Computed values

r2SCAN predicts that As1 K3 O3 Se1 (space group P2_1/m) has a mean Bader charge (K) of 0.85 e, a mean Bader charge (As) of 2.29 e, a mean Bader charge (O) of -1.30 e and a mean Bader charge (Se) of -0.94 e.
r2SCAN gives Ni1 Sn3 V12 (space group Pmmm) a volume of 14.9 Å³ per atom.
r2SCAN+rVV10 predicts that Cs1 K1 Se2 Sn1 Te1 (space group P-1) has an energy above hull of 20 meV/atom, a cohesive energy of 3.17 eV/atom, a density of 4.17 g/cm³ and a formation energy with spin-orbit coupling of -0.988 eV/atom.
r2SCAN predicts that chalcopyrite MgSiP2 (space group I-42d) has a lattice constant a of 5.722 Å, a lattice constant c of 10.19 Å, a density of 2.276 g/cm³, a mean distance to the nearest neighbour of 2.326 Å, a shortest distance from Mg to its first shell of neighbours of 2.545 Å and a longest distance from Mg to its first shell of neighbours of 2.545 Å. In the lab, MgSiP2 (I-42d) shows a = 5.718 Å (chalcopyrite, 298 K) and a density of 2.29 g/cm³ (chalcopyrite, from lattice constants).
r2SCAN+D3(BJ)+SOC gives C3 Hf1 Nb1 Ti1 (space group I4mm) a volume of 11.2 Å³ per atom.
r2SCAN gives B2 N3 Ni2 Y3 (space group I4/mmm) a unscreened plasma energy of free electrons of 3.61 eV, a least unscreened plasma energy over polarisations of 2.39 eV, a lowest plasmon of 14.27 eV, a sunlight absorbed by an opaque piece of 60 %, a daylight through a 10 nm film of 51 % and a width of hyperbolic range of 0.00 eV.
r2SCAN+rVV10 predicts that glassy 78.8SiO2-21.2Y2O3 (mol%) (remark: a learned potential made the glass) has a density of 3.449 g/cm³, a Young's modulus of 89.571 GPa, a mean coordination of the cations of 4.923, a mean bond length of 1.959 Å and a formation energy of -3.276 eV/atom.
SevenNet-l3i5 (machine-learned potential) predicts that V3NbCo2 (space group P4/mmm) (remark: without LO-TO splitting) has a highest zone-center phonon frequency of 230 cm⁻¹.
HISS+SOC gives Mg1 Te2 (space group Pnnm) a lowest optical phonon at the zone centre (negative if imaginary) of 42.69 cm⁻¹.
r2SCAN+rVV10 predicts that the tetragonal RuO2(101)/monoclinic AlWO4(20-1) interface (remark: this method failed a lab check: work of separation) has a work of separation of 0.781 J/m².
DSH predicts that SnGeO3 (space group R3) has a calculated band gap of 4.22 eV.
r2SCAN gives SrCa3Zn8 (space group P3m1) a mean Bader basin volume (Sr) of 19.1 Å³, a mean Bader basin volume (Ca) of 14.8 Å³ and a mean Bader basin volume (Zn) of 22.3 Å³.
r2SCAN shifted to the HSE06 gap predicts that Sr2La2O5 (space group Cmce) has a refractive index at long wavelengths of 2.00, an electronic permittivity of 3.98, a refractive index at 589 nm of 2.03, a birefringence at long wavelengths of 0.033, a birefringence at 589 nm of 0.038 and a Abbe number of 38.
r2SCAN+U predicts that Ba2 Mn1 O6 Te1 (space group Fm-3m) (at 600 K) has a frequency below which heat is carried (50%) of 72 cm-1 and a frequency below which heat is carried (90%) of 213 cm-1.
r2SCAN gives Na3 O1 S3 V1 (space group Cmc2_1) an energy above hull of 0.0 meV/atom, a cohesive energy of 4.02 eV/atom and a density of 2.29 g/cm³.
HSE06 predicts that Ca-site Sc in Ca1 Ge2 Pt1 Si1 (space group I4mm) (1 in 5) has a substitution energy of 0.62 eV.
r2SCAN+U shifted to the HSE06 gap predicts that Ca1 O4 V2 (space group Fddd) has a refractive index at 589 nm (along a) of 2.13, a refractive index at 589 nm (along b) of 2.17 and a refractive index at 589 nm (along c) of 2.03.
r2SCAN+rVV10 gives glassy 49.1Al2O3-22.7Na2O-10P2O5-18.2SiO2 (mol%) (remark: a learned potential made the glass) an electronic dielectric constant of 2.43 and a static dielectric constant of 7.17.
PBEsol gives Si-site Al in Eu1 K1 S4 Si1 (space group P2_1/m) (1 in 4) a lattice constant a of 6.804 Å, a lattice constant b of 5.811 Å, a lattice constant c of 8.971 Å, a mean distance from the doped site to its 4 nearest neighbours of 2.227 Å and a change in volume per atom of 1.206 %.
r2SCAN gives B1 Fe2 La2 Si2 (space group C2/m) a net magnetic moment of 0.00 μB per atom.
HSE06 + SOC predicts that holes in Mo1 Se4 W1 (space group Cmm2) has a Seebeck coefficient at 900 K (doping 1e+18 per cm³) of 675 μV/K, a Seebeck coefficient at 900 K (doping 1e+19 per cm³) of 478 μV/K, a Seebeck coefficient at 900 K (doping 1e+20 per cm³) of 284 μV/K and a Seebeck coefficient at 900 K (doping 1e+21 per cm³) of 110 μV/K.
PET-OMAD-S (machine-learned potential) predicts that Cl3 Cs1 (space group R-3m) has a lowest optical phonon at the zone centre (negative if imaginary) of 40.62 cm⁻¹.
r2SCAN+rVV10 predicts that P2 Se6 Tl1 Y1 (space group P2_1) has a field gradient Vzz (Tl) of 4.88 ×10²¹ V/m², a field gradient's asymmetry (Tl) of 0.20, a field gradient Vzz (Y) of 2.67 ×10²¹ V/m² and a field gradient's asymmetry (Y) of 0.98.
r2SCAN gives Sr2MgPt4Sn3 (space group P-4m2) an electrons per atom (filled shells, Pt 5d) of 9.2, a band centre from the Fermi level (filled shells, Pt 5d) of -3.31 eV, an electrons per atom (filled shells, Sn 5s) of 1.5, a band centre from the Fermi level (filled shells, Sn 5s) of -7.83 eV, an electrons per atom (filled shells, Sn 5p) of 3.1 and a band centre from the Fermi level (filled shells, Sn 5p) of -3.29 eV.
r2SCAN+rVV10 gives C6H7CdI2NO (space group P-1) a shear modulus of 5.0 GPa, a Young's modulus of 13.1 GPa, a Poisson ratio of 0.30, a density of 2.97 g/cm³, a hydrostatic bulk modulus of 10.9 GPa and a universal anisotropy index of 2.0.
HSE06 gives Ta-site Zn in A15 Ta3Sn (1 in 24) a density of states within about 0.4 eV of the Fermi level of 0.610 states/eV per atom.
r2SCAN linear response, Monte Carlo gives Cu1 Mn2 (space group I4/mmm) (transition: Néel) a Néel temperature by linear response of 1438 K.
r2SCAN predicts that Ni1 Si1 (space group Pmmn) has a plasma frequency of 5.04 eV, a rms Fermi velocity of 6.61 ×10⁵ m/s, a resistivity times mean free path of 13.6 ×10⁻¹⁶ Ω m², a lowest plasma frequency of 4.79 eV, a highest plasma frequency of 5.40 eV and a resistivity times mean free path along best axis of 11.1 ×10⁻¹⁶ Ω m². In the lab, Ni1 Si1 (Pnma) shows a plasma energy of 3.8 eV (Drude fit to optical constants).
r2SCAN+D3(BJ)-ATM gives a sheet of PdBr3 (space group C2/m) (2 layers) (remark: doubtful: the cells may differ in a second way, such as a distortion that only some of them made, so their differences needn't come from the stated change) a cleavage energy of 0.22 J/m².
r2SCAN+rVV10 predicts that Ir1 Ni2 Te6 (space group C2/m) has a shear modulus of 30.2 GPa, a Young's modulus of 76.6 GPa, a Poisson ratio of 0.27, a density of 8.50 g/cm³, a hydrostatic bulk modulus of 47.3 GPa and a universal anisotropy index of 1.7.
r2SCAN gives Sc4SiSe3 (space group I4/mmm) a rms displacement at 298 K (Sc, c) of 0.089 Å, a rms displacement at 298 K (Sc, perpendicular to c) of 0.086 Å, a rms displacement at 298 K (Si, c) of 0.080 Å, a rms displacement at 298 K (Si, perpendicular to c) of 0.076 Å, a rms displacement at 298 K (Se, c) of 0.082 Å and a rms displacement at 298 K (Se, perpendicular to c) of 0.076 Å.
r2SCAN gives Ag5 Mg2 Sn2 (space group Amm2) an interband ε2 (3 eV) of 10 and an interband ε2 (5 eV) of 2.9.